Computed values

compound & symmetry & case & lab value & theory & remark & mean atomic volume [Å3/atom] \\
\hline
VPd$_2$ & Immm & - & volume 14.18 Å³/atom (diffraction) & PBEsol & - & 13.9 \\
CrB2C2 & Pnnm & - & - & r2SCAN & - & 8.2 \\
Hg$_2$SnSe$_4$ & I$\bar{4}$ & - & volume 27.55 Å³/atom (diffraction) & r²SCAN+rVV10 & - & 28.1 \\
AlB$_3$N$_3$P & R3m & - & - & r2SCAN & - & 8.5 \\
CsPb(BF$_4$)Cl$_2$ & P$\bar{4}$m2 & - & - & r2SCAN & - & 22.2 \\
ordered Al$_{0.25}$In$_{0.75}$P$_{0.5}$As$_{0.25}$Sb$_{0.25}$ & P1 & - & - & r2SCAN & - & 27.0 \\
V$_3$Mo$_5$ & Im$\bar{3}$m & - & - & PBEsol & - & 14.4 \\
B20 CoGe & - & (001) biaxial strain, ε = -1.2% & - & PBEsol & - & 11.8 \\
Mn$_5$Pd$_6$Sb & P2/m & - & - & r2SCAN & - & 15.4 \\
PtRhB$_2$ & I$\bar{4}$m2 & pressurized to 1.5 GPa & - & OFR2 & - & 13.3 \\
La$_2$Pt$_3$ZnGa$_4$ & P$\bar{4}$m2 & - & - & r2SCAN & - & 19.6 \\
BaSrSbI & R3m & - & - & PET-OMat-S (machine-learned potential) & - & 44.1 \\
TlCdF$_3$ & Pm$\bar{3}$m & - & - & r2SCAN & doubtful: two programs disagree under PBEsol & 17.3 \\
RbCu2VS4 & Ama2 & - & volume 22.71 Å³/atom (293 K, diffraction) & PET-OMAD-S+D3(BJ) (machine-learned potential) & - & 20.2 \\
GaSn$_2$Sb & Pmm2 & - & - & r²SCAN+rVV10 & - & 25.4 \\
ordered Sc$_{0.25}$Ga$_{0.25}$Al$_{0.5}$N & Pm & - & - & mBEEF & - & 11.5 \\
SrPdBr$_6$ & R$\bar{3}$ & - & - & r2SCAN & - & 30.8 \\
rock-salt ZrC & Fm-3m & - & volume 12.98 Å³/atom (298 K, diffraction) & HSE06 & - & 12.9 \\
CuHgNiF$_6$ & P4$_2$nm & - & - & r²SCAN+U & - & 12.8 \\
ordered AgI$_{0.75}$Br$_{0.25}$ & I$\bar{4}$2m & - & - & SevenNet-0 (machine-learned potential) & - & 35.3 \\
NaHCl$_2$ & Pnnm & uniaxial [010] strain of +3% & - & PBEsol & - & 21.0 \\
RuCuAl$_4$ & C2/m & - & - & LDA & - & 13.5 \\
chalcopyrite ZnGeAs$_2$ & - & - & volume 22.40 Å³/atom (diffraction) & Hartree-Fock & - & 24.1 \\
Rb$_3$SrCa$_2$Cl$_9$ & P$\bar{3}$m1 & - & - & r²SCAN+rVV10 & - & 31.9 \\
InTaO$_4$ & Cmmm & - & InTaO4 (P2/c): volume 11.98 Å³/atom (diffraction) & PBEsol & - & 12.3 \\
TiCu & Pmma & - & TiCu (P4/mmm): volume 14.08 Å³/atom (diffraction) & r2SCAN & doubtful: it relaxed to a cell whose proportions differ from the given one's by over 8% & 14.3 \\
PbBi4Ta2O11Te & Ima2 & - & - & r2SCAN & - & 15.7 \\
Zr$_2$GeBiTe$_2$ & P$\bar{4}$m2 & - & - & vdW-DF2 & - & 27.5 \\
C$_3$H$_6$N$_2$S & P2$_1$/c & pressurized to 2 GPa & C3H6N2S (P21/c) at ambient pressure: volume 9.55 Å³/atom (120 K, diffraction) & HSE06+D3(BJ) & doubtful: the cell isn't fully relaxed & 8.4 \\
HfPtPd$_2$ & P4/mmm & - & - & r2SCAN & - & 15.8 \\
TaIrZn2 & Pmmn & - & - & r2SCAN & - & 15.3 \\
Mg3Pd2In9 & Immm & - & - & r2SCAN & - & 22.8 \\